Calculated properties

compound & space group & functional & bulk modulus [GPa] & measured \\
\hline
Mn$_{2}$Fe$_{3}$ & C2/m & MEAM (force field) & 150 & Mn2Fe3 (alloy, Fm-3m): bulk modulus 123 GPa (293 K, ultrasonic pulse-echo overlap) \\